| Formula | Symmetry | Case | measured | Method | Result |
|---|---|---|---|---|---|
| Ag5Au4Sn | C2/m | - | - | r2SCAN | number of electrons in occupied 5p states per Sn atom 2.9; occupied Sn 5p band centre relative to EF -4.05 eV |
| TaRu5(10-10) surface | P-62m | - | - | LDA | specific surface energy 3.4 J/m² |
| Nb3CoN | Cmcm | - | - | r2SCAN | ρ 8.39 g/cm3 |
| Ba2Ag4In3Ga | P-4m2 | - | - | r2SCAN | interband part of Im ε(ω) at a photon energy of 3 eV 4.2; interband part of Im ε(ω) at a photon energy of 5 eV 5.0 |
| GdYbAg2 | Fm-3m | - | - | r2SCAN | number of electrons in occupied 4f states per Yb atom 13.7; occupied Yb 4f band centre relative to EF -0.36 eV; number of electrons in occupied 4d states per Ag atom 9.7; occupied Ag 4d band centre relative to EF -5.17 eV |
| SrAgAuIn | R3m | - | - | r2SCAN | G 22.0 GPa; Young's modulus E 57.0 GPa; lateral contraction ratio ν 0.30; ρ 8.17 g/cm3; bulk modulus under hydrostatic loading 40.6 GPa; AU 1.0 |
| SrCaMg2Si2 | P-3m1 | - | - | r2SCAN | ΔEf -0.4 eV per atom |
| TlSrCrCl6 | P-31c | - | - | HSE06 | theoretical smallest direct gap 3.09 eV; theoretical band gap including spin-orbit coupling 3.06 eV |
| Sr3Pd2 | I4/mmm | - | - | r2SCAN+rVV10 | mean atomic volume 30 Å3/atom |
| La2Ti3O9 | C2/m | - | - | r2SCAN | electron effective mass 0.78 m₀ |
| MnAuSb2 | Pm | - | - | r2SCAN | size of the spin moment per manganese atom with spin-orbit interaction included 4.10 μ_B; net spin moment μS from a spin-orbit calculation 3.88 μB per formula unit |
| Dy2O2S | P63/mmc | - | Dy2O2S (P-3m1): formation enthalpy -1762 kJ/mol, or -3.653 eV/atom (powder, average of compiled experimental values) | r2SCAN | ΔEf -3.5 eV per atom |
| Y6As2P3S | C2/m | - | - | r2SCAN | incompressibility 89 GPa |
| SrAuIn6 | P4/mmm | - | - | r2SCAN | lightness in the CIE L*a*b* color space 84; CIELAB a* (+ red, − green) 1; b* value -3; C* value in CIELAB color space 4 |
| Ta2V2CN | Cm | spin-orbit: if heavy | - | Eliashberg theory (on r2SCAN's linear response, with PBEsol's spin-orbit correction) | superconducting Tc within the isotropic approximation to Eliashberg theory 0.7 K; anisotropic Migdal–Eliashberg critical temperature Tc (r²SCAN, SOC-corrected where applicable) 1.0 K; dimensionless e-ph coupling constant 0.42; r2SCAN logarithmically averaged phonon energy ħω_log, with the spin-orbit coupling correction if any 26.4 meV; Sommerfeld coefficient γ (r2SCAN, SOC-corrected where applicable) 11.06 mJ/(mol K²); clean-limit London penetration depth (r2SCAN, with any spin-orbit correction) 54 nm |
| orthorhombic GeAsSe(001)/orthorhombic germanium selenide (100) | - | - | - | r2SCAN+rVV10 | W_sep 0.29 J/m²; shortest distance across the interface 3.29 Å; interfacial dipole shift -0.02 eV |
| Na2Nb4O11 | Cc | - | Na2Nb4O11 (C2/c): density 4.75 g/cm³ (directly measured density) | r2SCAN | energy above the convex hull 6 meV atom⁻¹; cohesive energy 6.29 eV per atom; ρ 4.77 g/cm3 |
| orthorhombic SmCrO3 | - | - | - | r2SCAN+U | vibrational contribution to the free energy at 50 K 66 meV atom⁻¹; vibrational contribution to the free energy at 100 K 65 meV atom⁻¹; vibrational contribution to the free energy at 200 K 57 meV atom⁻¹; vibrational contribution to the free energy at 298 K 41 meV atom⁻¹; vibrational contribution to the free energy at 600 K -42 meV atom⁻¹; vibrational contribution to the free energy at 1000 K -209 meV atom⁻¹ |
| Bi2Si2O7 | C2/m | - | - | r2SCAN | net magnetization 0.0 μ_B/atom |
| LaCeBeN3 | P21/m | - | - | r2SCAN | ΔEf -1.4 eV per atom |
| CsCuHfS3 | Cmcm | - | - | r2SCAN shifted to the HSE06 gap | long-wavelength index of refraction 2.50; optical dielectric constant 6.26; n(589 nm) 2.72; birefringence in the long-wavelength limit 0.340; birefringence value (Δn) at λ = 589 nm 0.527; optical absorption edge at 1 μm⁻¹ (direct transitions only) 1.71 eV |
| Pd5SnBi | P4/mmm | - | - | r2SCAN | unscreened plasma frequency 4.16 eV; √⟨v_F²⟩ 5.34 ×10⁵ m/s; ρ0λ product 16.2 ×10⁻¹⁶ Ω m²; lowest Drude plasma frequency 4.15 eV; ħω_p (max) 4.18 eV; electrical resistivity times electron mean free path (ρ·λ) for transport along the best axis 15.9 ×10⁻¹⁶ Ω m² |
| Y12Co5Te | Immm | - | - | r2SCAN | DOS at EF 0.53 per eV per atom |
| AgAu2F12 | P-1 | - | - | r2SCAN+rVV10 shifted to the HSE06 gap | theoretical onset energy in excess of the band gap Eg 0.02 eV; optical absorption edge at 10 μm⁻¹ (direct transitions only) 2.84 eV; absorption coefficient at 589 nm from direct transitions 0.00 per μm; ideal solar cell efficiency for a 0.5 μm thick absorber with direct absorption only 11.8 % |